Simulation summary

Within r2SCAN+rVV10, La4AuBr5 (C2/m) is found to have an E_hull of 33 meV per atom, a cohesive energy (E_coh) of 4.52 eV atom⁻¹, a DOS at the Fermi level of 0.45 per eV per atom, a γ_bare of 10.5 mJ/(mol K²), a crystallographic density Dx of 5.73 g/cm³ and an E_form (SOC) of -1.719 eV atom⁻¹.
Ni1 Pt1 (P2/m) was studied in DFT (r2SCAN), where its E_hull equals 29 meV per atom, its cohesive energy (E_coh) equals 5.27 eV atom⁻¹, its DOS at the Fermi level equals 0.67 per eV per atom, its γ_bare equals 3.16 mJ/(mol K²), its crystallographic density Dx equals 15.96 g/cm³ and its E_form (SOC) equals -0.094 eV atom⁻¹. Experimentally, Ni1 Pt1 (P4/mmm) has a formation enthalpy of -19 kJ/mol, or -0.096 eV/atom (298 K, calorimetry). Experimentally, Pt0.5Ni0.5 (alloy, disordered fcc, Fm-3m) has a Sommerfeld coefficient of 12.81 mJ/(mol K²) (polycrystal, disordered, low-temperature specific heat).
Ir3 Mg1 Ti2 (P4/mmm) was studied in DFT (r2SCAN), where its E_hull equals 35 meV per atom, its cohesive energy (E_coh) equals 6.27 eV atom⁻¹, its DOS at the Fermi level equals 0.51 per eV per atom, its γ_bare equals 7.20 mJ/(mol K²), its crystallographic density Dx equals 12.87 g/cm³ and its E_form (SOC) equals -0.843 eV atom⁻¹.
Ca1 La2 P6 Ru6 (Immm) was studied in DFT (r2SCAN), where its E_hull equals 2 meV per atom, its cohesive energy (E_coh) equals 5.65 eV atom⁻¹, its DOS at the Fermi level equals 0.42 per eV per atom, its γ_bare equals 14.7 mJ/(mol K²) and its crystallographic density Dx equals 7.05 g/cm³.
Mn1 Mo1 Ni6 (P4/mmm) was studied in DFT (r2SCAN), where its E_hull equals 36 meV per atom, its cohesive energy (E_coh) equals 4.69 eV atom⁻¹, its DOS at the Fermi level equals 0.36 per eV per atom, its γ_bare equals 6.88 mJ/(mol K²) and its crystallographic density Dx equals 9.15 g/cm³.
Within DFT (r2SCAN), Ni1 Ti3 (Pm-3n) is found to have an E_hull of 31 meV per atom, a cohesive energy (E_coh) of 4.86 eV atom⁻¹, a DOS at the Fermi level of 0.88 per eV per atom, a γ_bare of 8.28 mJ/(mol K²) and a crystallographic density Dx of 5.62 g/cm³.
Co2 Ge3 (C2/c) was studied in DFT (r2SCAN), where its E_hull equals 99 meV per atom, its cohesive energy (E_coh) equals 4.20 eV atom⁻¹, its DOS at the Fermi level equals 0.34 per eV per atom, its γ_bare equals 4.05 mJ/(mol K²) and its crystallographic density Dx equals 7.61 g/cm³.
Within DFT (r2SCAN), Pt2 Rh1 Sn1 (P4/mmm) is found to have an E_hull of 0.0 meV per atom, a cohesive energy (E_coh) of 5.40 eV atom⁻¹, a DOS at the Fermi level of 0.65 per eV per atom, a γ_bare of 6.12 mJ/(mol K²), a crystallographic density Dx of 16.03 g/cm³ and an E_form (SOC) of -0.362 eV atom⁻¹.
FePt6Sn (P4/mmm) was studied in DFT (r2SCAN), where its E_hull equals 8 meV per atom, its cohesive energy (E_coh) equals 5.59 eV atom⁻¹, its DOS at the Fermi level equals 0.49 per eV per atom, its γ_bare equals 9.28 mJ/(mol K²), its crystallographic density Dx equals 18.02 g/cm³ and its E_form (SOC) equals -0.308 eV atom⁻¹.
Cu2 La8 Rh1 (C2/m) was studied in DFT (r2SCAN), where its E_hull equals 41 meV per atom, its cohesive energy (E_coh) equals 4.26 eV atom⁻¹, its DOS at the Fermi level equals 0.81 per eV per atom, its γ_bare equals 21.0 mJ/(mol K²) and its crystallographic density Dx equals 6.85 g/cm³.
Within DFT (r2SCAN), B6 Cr1 Ti2 (P6/mmm) is found to have an E_hull of 12 meV per atom, a cohesive energy (E_coh) of 6.40 eV atom⁻¹, a DOS at the Fermi level of 0.18 per eV per atom, a γ_bare of 3.78 mJ/(mol K²) and a crystallographic density Dx of 4.73 g/cm³.
Within DFT (r2SCAN), C1 Ge2 La6 (P21/c) is found to have an E_hull of 16 meV per atom, a cohesive energy (E_coh) of 4.90 eV atom⁻¹, a DOS at the Fermi level of 0.50 per eV per atom, a γ_bare of 10.71 mJ/(mol K²) and a crystallographic density Dx of 5.97 g/cm³.
YSc2S2 (R-3m) was studied in DFT (r2SCAN), where its E_hull equals 38 meV per atom, its cohesive energy (E_coh) equals 5.33 eV atom⁻¹, its DOS at the Fermi level equals 0.78 per eV per atom, its γ_bare equals 9.25 mJ/(mol K²) and its crystallographic density Dx equals 3.82 g/cm³.
Within DFT (r2SCAN), Al1 La4 Sn8 (Pmm2) is found to have an E_hull of 17 meV per atom, a cohesive energy (E_coh) of 4.15 eV atom⁻¹, a DOS at the Fermi level of 0.34 per eV per atom, a γ_bare of 10.4 mJ/(mol K²), a crystallographic density Dx of 6.74 g/cm³ and an E_form (SOC) of -0.656 eV atom⁻¹.
Ca2 In1 Sn1 (Fm-3m) was studied in DFT (r2SCAN), where its E_hull equals 80 meV per atom, its cohesive energy (E_coh) equals 3.07 eV atom⁻¹, its DOS at the Fermi level equals 0.53 per eV per atom, its γ_bare equals 4.96 mJ/(mol K²), its crystallographic density Dx equals 4.59 g/cm³ and its E_form (SOC) equals -0.620 eV atom⁻¹.
Mo2Rh9Cu (P4/mmm) was studied in DFT (r2SCAN), where its E_hull equals 18 meV per atom, its cohesive energy (E_coh) equals 5.51 eV atom⁻¹, its DOS at the Fermi level equals 0.66 per eV per atom, its γ_bare equals 18.5 mJ/(mol K²) and its crystallographic density Dx equals 11.84 g/cm³.
RbPbMn2Br8 (P-3) was studied in r2SCAN+U+rVV10, where its E_hull equals 109 meV per atom, its DOS at the Fermi level equals 0.16 per eV per atom, its γ_bare equals 4.6 mJ/(mol K²), its crystallographic density Dx equals 4.37 g/cm³ and its E_form (SOC) equals -1.117 eV atom⁻¹.
Within r2SCAN+rVV10, potassium hexabromoiridate(IV) (K2IrBr6) (C2/m) is found to have an E_hull of 6 meV per atom, a cohesive energy (E_coh) of 3.12 eV atom⁻¹, a DOS at the Fermi level of 0.46 per eV per atom, a γ_bare of 9.63 mJ/(mol K²), a crystallographic density Dx of 4.76 g/cm³ and an E_form (SOC) of -1.095 eV atom⁻¹.
Within DFT (r2SCAN), Mg1 Rh1 Y2 (P4/mmm) is found to have an E_hull of 45 meV per atom, a cohesive energy (E_coh) of 4.34 eV atom⁻¹, a DOS at the Fermi level of 0.71 per eV per atom, a γ_bare of 6.72 mJ/(mol K²) and a crystallographic density Dx of 5.27 g/cm³.
Ga1 Ir4 Sc3 (Pmmm) was studied in DFT (r2SCAN), where its E_hull equals 26 meV per atom, its cohesive energy (E_coh) equals 6.40 eV atom⁻¹, its DOS at the Fermi level equals 0.13 per eV per atom, its γ_bare equals 2.40 mJ/(mol K²), its crystallographic density Dx equals 12.79 g/cm³ and its E_form (SOC) equals -0.949 eV atom⁻¹.
Within DFT (r2SCAN), In1 Pd5 Sc4 (P4/mmm) is found to have an E_hull of 40 meV per atom, a cohesive energy (E_coh) of 4.76 eV atom⁻¹, a DOS at the Fermi level of 0.55 per eV per atom, a γ_bare of 12.9 mJ/(mol K²) and a crystallographic density Dx of 7.72 g/cm³.
Within DFT (r2SCAN), Fe2 Pd9 Zn1 (P4/mmm) is found to have an E_hull of 23 meV per atom, a cohesive energy (E_coh) of 4.19 eV atom⁻¹, a DOS at the Fermi level of 0.70 per eV per atom, a γ_bare of 19.7 mJ/(mol K²) and a crystallographic density Dx of 10.89 g/cm³.
Y2ScAu3 (P4/mmm) was studied in DFT (r2SCAN), where its E_hull equals 38 meV per atom, its cohesive energy (E_coh) equals 4.64 eV atom⁻¹, its DOS at the Fermi level equals 0.56 per eV per atom, its γ_bare equals 7.98 mJ/(mol K²), its crystallographic density Dx equals 10.34 g/cm³ and its E_form (SOC) equals -0.916 eV atom⁻¹.
Cu1 Mg2 Sc1 (I4/mmm) was studied in DFT (r2SCAN), where its E_hull equals 17 meV per atom, its cohesive energy (E_coh) equals 2.96 eV atom⁻¹, its DOS at the Fermi level equals 0.70 per eV per atom, its γ_bare equals 6.64 mJ/(mol K²) and its crystallographic density Dx equals 3.34 g/cm³.